formula  symmetry  case  theory  result  observed
InCuCo2MnSi  R3m, no. 160  -  DFT (r2SCAN)  max. atomic moment 3.24 μB; magnetization 0.00 T; absolute spin polarisation at the Fermi level 0.00 %; E(lowest non-FM order) − E(FM) -9 meV per magnetic atom  -
NdP3O9  C2221  -  DFT (r2SCAN)  ratio of bulk modulus to shear modulus 2.31; longitudinal wave velocity 5.75 km/s; transverse sound velocity 3.02 km/s; mean sound velocity v_m 3.37 km/s; characteristic Debye temperature Θ 422 K; minimal lattice thermal conductivity (k_min) 1.2 W/(m·K)  -
AgRhSr2  P4/mmm, no. 123  -  DFT (r2SCAN)  plasma frequency ω_p 3.45 eV; Fermi velocity v_F (rms) 6.52 ×10⁵ m/s; product of electrical resistivity ρ and carrier mean free path λ 28.7 ×10⁻¹⁶ Ω m²; min. plasma freq. 3.35 eV; max. plasma freq. 3.64 eV; ρλ product along the best axis 27.9 ×10⁻¹⁶ Ω m²  -
Sn2ZnMgAs4  I-4, no. 82  -  HSE06+SOC  undoped thermopower at 600 K with ∇T along a -555 μV/K; undoped thermopower at 900 K with ∇T along a -360 μV/K; Seebeck coefficient S_c of the undoped material at 600 K -542 μV/K; Seebeck coefficient S_c of the undoped material at 900 K -342 μV/K  -
Hg2Cd2SeTeS2  Cm, no. 8  -  DFT (PBEsol)  mixing enthalpy with respect to P3m1 Cd2Hg2SeTe3 and P3m1 Cd2Hg2SeS3 8.246 meV atom⁻¹  -
MgHgTe2  P-4m2  +0.5% biaxial strain in the (001) plane  B3LYP+SOC  frequency of the lowest Γ-point optical mode (negative values denote imaginary frequencies) 36.88 1/cm  -
PbRb6Br8  R-3, no. 148  -  r2SCAN shifted to the HSE06 gap+SOC  zero-frequency electronic refractive index 1.75; optical permittivity ε_opt 3.06; refractive index at 589 nm 1.80; long-wavelength birefringence 0.005; Δn(589 nm) 0.007; Abbe number 20  -
Ca2Na3SbO6  Fddd, no. 70  -  DFT (r2SCAN)  formation energy per atom -2.33 eV/atom  -
ScLu3O6  R-3, no. 148  oxygen vacancy, 18f (0.03, 0.21, 0.4), growth conditions giving the lowest defect formation energy  r2SCAN with HSE06 band edges  charge-state -4 formation energy (E_F at the VB maximum) 24.72 eV  -
TiPN3  C2/c, no. 15  -  DFT (r2SCAN)  conduction-band density of states effective mass 3.54 m₀; hole density-of-states effective mass 1.77 m₀; minimum interband spacing to the next-higher band over near-edge electron states 0.00 eV; m*_e along the lightest axis 1.07 m₀; heaviest principal electron mass 1.38 m₀; magnitude of the exchange splitting of the conduction band edge 0.00 eV  -
zircon-type yttrium arsenate  -  holes in the valence band  HSE06+SOC  S at carrier concentration 1e+18 cm⁻³ and T = 600 K 832 μV/K; S at carrier concentration 1e+19 cm⁻³ and T = 600 K 634 μV/K; S at carrier concentration 1e+20 cm⁻³ and T = 600 K 436 μV/K; S at carrier concentration 1e+21 cm⁻³ and T = 600 K 244 μV/K  -
Pb3GeO5  P2_1, no. 4  -  hybrid DFT (HSE06)  volume 17.9 A^3/atom  volume 16.69 Å³/atom (diffraction)
Sc2CoAuC  P4/mmm  -  DFT (r2SCAN)  position of the reflectivity dip 690 nm; reflectivity at the bottom of the spectral dip 41 %  -
InLuO3  P6_3cm, no. 185  -  DFT (r2SCAN)  rms thermal displacement of Lu atoms parallel to c at 298 K 0.065 Å; Lu RMS displacement ⊥ c at 298 K 0.064 Å; rms thermal displacement of In atoms parallel to c at 298 K 0.059 Å; In RMS displacement ⊥ c at 298 K 0.068 Å; rms thermal displacement of O atoms parallel to c at 298 K 0.074 Å; O RMS displacement ⊥ c at 298 K 0.078 Å  -
cubic strontium oxide (100)/cubic lithium chloride (100) heterojunction  -  -  r2SCAN+rVV10 with HSE06 band edges  hole barrier from SrO into LiCl 0.499 eV; electron barrier from LiCl into SrO -2.62 eV  -
Bi3Sr9N2  P-3m1, no. 164  -  r2SCAN+rVV10  CIE L* 59; CIELAB a* -7; CIELAB yellow-blue coordinate b* -13; C* value in CIELAB color space 15  -